First-principles data

* C10H8BrN3O2 (space group P-1, #2): r2SCAN+rVV10 volume 10 Å³ per atom [observed: volume 10.80 Å³/atom (100 K, diffraction)]
* A15 PtV3 (space group Pm-3n, #223), -0.75% uniaxial strain along [110]: CHGNet 0.3.0 (machine-learned potential) volume 14 Å³ per atom [observed: unstrained PtV3 (Pm-3n): volume 13.95 Å³/atom (diffraction)]
* lead cobalt neptunium oxide Pb2CoNpO8 (space group Cmmm, #65): r²SCAN volume 13 Å³ per atom
* Hf2Ta2C2AsP (space group Pm): r²SCAN volume 14 Å³ per atom
* Zr4Pt intermetallic (space group I4/mmm, #139): r²SCAN volume 21 Å³ per atom
* RbCd4P2As (space group R-3m), +0.5% biaxial strain in the (0001) plane: MACE-MPA-0 (machine-learned potential) volume 27 Å³ per atom
* CuAlBi intermetallic (space group P6_3mc, #186): PBEsol volume 21 Å³ per atom
* Au2CdSiS3Te (space group Cm): r²SCAN volume 24 Å³ per atom
* manganese cobalt germanide MnCo5Ge3 (space group P6_3/mcm, #193): r²SCAN volume 12 Å³ per atom
* cesium niobium bromide CsNb4Br11 (space group Pmma, #51): r2SCAN+rVV10 volume 27 Å³ per atom [observed: volume 27.29 Å³/atom (diffraction)]
* nickel oxide NiO (space group P4_2/mmc, #131): HSE06 volume 10 Å³ per atom [observed: NiO (Fm-3m): volume 9.08 Å³/atom (diffraction)]
* potassium cadmium antimonide K11Cd2Sb5 (space group P-1, #2): r2SCAN+rVV10 volume 38 Å³ per atom
* Ba4ZnSn intermetallic (space group C2/c, #15): r²SCAN volume 47 Å³ per atom
* magnesium cadmium palladium silicide MgCdPd3Si (space group R3m, #160): WC volume 16 Å³ per atom
* YFe4Ge2 (space group Pnnm): r²SCAN volume 15 Å³ per atom
* InGa3N4 (space group R3m): GFN1-xTB (tight binding) volume 14 Å³ per atom
* Na2ZnBr4 (space group Cmmm), -1% biaxial strain in the (001) plane: PBEsol volume 27 Å³ per atom [observed: unstrained Na2ZnBr4 (Pnma): volume 29.81 Å³/atom (diffraction)]
* strontium lanthanum nickel oxide Sr2La2NiO7 (space group C2, #5): HSEsol volume 13 Å³ per atom
* zirconium gold germanide ZrAuGe2 (space group P4/nmm, #129): PBEsol volume 18 Å³ per atom
* monoclinic NaSbS2 (space group C2/c): vdW-DF3-opt2 volume 24 Å³ per atom [observed: NaSbS2 (P-1): volume 23.95 Å³/atom (diffraction)]
* Bi2HgNa2Sr2Zn (space group P-4m2, #115), 2 + 2 superlattice: r²SCAN volume 30 Å³ per atom
* C16H15FO4 (space group P-1, #2): r2SCAN+rVV10 volume 9 Å³ per atom
* niobium vanadium boride NbVB8 (space group C2/m, #12), at 12 GPa: HSE06 volume 8 Å³ per atom
* BClBrI (space group P21/m), at 2 GPa: SCAN+rVV10 volume 27 Å³ per atom